DFT results

Formula, Space group, Case, Functional, Remark, Result, experiment
Al₄ScLa, R3̄m, -, r²SCAN+rVV10, -, density 3.99 g/cm³; energy above competing phases 54 meV/atom; cohesive energy 4.39 eV/atom; states at Fermi level 0.66 per eV per atom, -
anti-rutile Ti₂N, -, -, the RPA on formation and cohesion (on r²SCAN's orbitals), from hcp Ti, formation energy by the RPA -1.31 eV per atom, formation enthalpy = -397.4 kJ/mol (handbook value quoted as experimental)
InCuS₂, Pna2₁, conduction electrons, HSE06 + spin-orbit coupling, -, Seebeck coefficient at 900 K (doping 1e+18 per cm³) -404 μV/K; Seebeck coefficient at 900 K (doping 1e+19 per cm³) -216 μV/K; Seebeck coefficient at 900 K (doping 1e+20 per cm³) -79 μV/K, -
InScSe₂, R3̄m, -, HSE06 + spin-orbit coupling, -, undoped Seebeck coefficient (900 K) 133 μV/K, -
Bi3InS6, Cmc21, holes, r²SCAN + spin-orbit coupling, "The undoped crystal's own electrons and holes change the coefficient by 10 μV/K or more up to 10¹⁸ per cm³ at 900 K, and the second set's often at heavier doping and lower temperature too. Those values hang on the gap, and on giving electrons and holes the same relaxation time. r2SCAN usually makes a gap too narrow. HSE06 gives these bands a gap of 1.46 eV", Seebeck coefficient at 300 K (doping 1e+18 per cm³) 717 μV/K; Seebeck coefficient at 300 K (doping 1e+19 per cm³) 518 μV/K; Seebeck coefficient at 300 K (doping 1e+20 per cm³) 320 μV/K; Seebeck coefficient at 300 K (doping 1e+21 per cm³) 119 μV/K, -
monoclinic ZrO₂, -, N_O-La_Zr pair, HSE06 hybrid DFT, the host may rearrange around La_Zr–N_O(+6); La_Zr–N_O(+6) may not be converged; the host may rearrange around La_Zr–N_O(+5); La_Zr–N_O(+5) may not be converged, transition level above valence band (+6/+5) 0.24 eV; transition level below conduction band (+6/+5) 4.97 eV, -
Na₃NpO₄(OH)₂·6H₂O, C2/c, -, r²SCAN+rVV10, -, energy above hull 2 meV/atom; cohesive energy 3.99 eV/atom; density 3.12 g/cm³; formation energy with spin-orbit coupling -1.489 eV/atom, -
Zr₂BaSe₄, Cmcm, -, r²SCAN+rVV10, -, interband ε2 (3 eV) 5.9; interband ε2 (5 eV) 8.4, -
GaGd₃C, Pm3̄m, -, PET-OMat-S (machine-learned potential), without LO-TO splitting, top optical phonon 278 cm-1, -
"P6/mmm CoSn(10-10) on Pnma NiSi(001), fit 2", -, -, r²SCAN+rVV10, -, work of separation 3.20 J/m²; shortest distance across 2.11 Å; contact potential -0.160 eV, -
Cu₂BeSiTe₄, I4̄2m, "Zn_Cu, 1 out of 8", HSE06 hybrid DFT, -, calculated widest gap near the Fermi level 0.612 eV; calculated gap between filled and empty levels 0.000 eV, -
Sn₂Zn₂SbP₃(001) surface, C2, "outermost layer half a layer of Sb, subsurface Zn", r²SCAN+rVV10, -, surface energy 0.84 J/m2, -
Tl₃Er₅, P6₃/mcm, -, r2SCAN meta-GGA, -, field gradient Vzz (Tl) 39.9 ×10²¹ V/m²; field gradient's asymmetry (Tl) 0.14, -
GaInTe₅, I4̄, -, "an independent-particle absorption spectrum (r²SCAN+rVV10, shifted to HSE06's gap)", -, calculated height of the onset of absorption above the band gap 0.05 eV, -
Al₂Sr₅As₆, Pbam, at T = 600 K, r²SCAN+rVV10, -, median free path (heat carriers) 16 nm; median speed (heat carriers) 2.5 km/s; median lifetime (heat carriers) 5.7 ps, -
orthorhombic SnMgN₂, -, Sn_Mg, HSE06 hybrid DFT, further charges may be stable, transition level below conduction band (+2/+1) 0.12 eV; transition level above valence band (+1/0) 2.24 eV; transition level below conduction band (+1/0) 0.03 eV, -
Au₃Sc, Pmmn, -, r2SCAN meta-GGA, without LO-TO splitting, top optical phonon 208 cm-1, -
SnPd₆Sb, P4/mmm, -, r2SCAN meta-GGA, -, interband ε2 (0.5 eV) 42; interband ε2 (0.75 eV) 21; interband ε2 (1 eV) 26; interband ε2 (1.25 eV) 40; interband ε2 (1.5 eV) 48; interband ε2 (2 eV) 33, -
Sr₂CdB₂O₆, C2/m, -, r2SCAN meta-GGA, -, nearest neighbours (B–O) 1.37 Å; nearest neighbours (Cd–O) 2.25 Å; nearest neighbours (Sr–O) 2.61 Å, -
orthorhombic Ru₄Si₃(001)/cubic TbHg(100) interface, -, -, r²SCAN+rVV10, -, work of separation 3.46 J/m²; shortest distance across 2.63 Å; contact potential 1.31 eV, -
ZnIr₃Mg₆, C2/m, Mössbauer hyperfine parameters of 193Ir, r2SCAN meta-GGA, -, mean isomer shift against Ir metal 1.28 mm/s, -
Ba8RhAu4, R-3m, "neutral Ba vacancy (3-fold site), 26-atom cell, from the pure elements", DFT (PBEsol), -, defect formation energy 1.53 eV, -
ZnSrO₂, R3̄m, "(101̄0) biaxial strain, ε_∥ = +2%, ε_⊥ = 0", DFT (PBEsol), -, "hole mass (harmonic mean over directions) 1.389 m_e; energy relative to the unstrained cell 7.844 meV/atom; mean in-plane stress, positive in tension 3.448 GPa", -
Sn₂ZnCdK₄, C2/m, "C2/m ordered phase, 33% dissimilar pairs", r2SCAN meta-GGA, -, energy of formation -0.27 eV/atom, -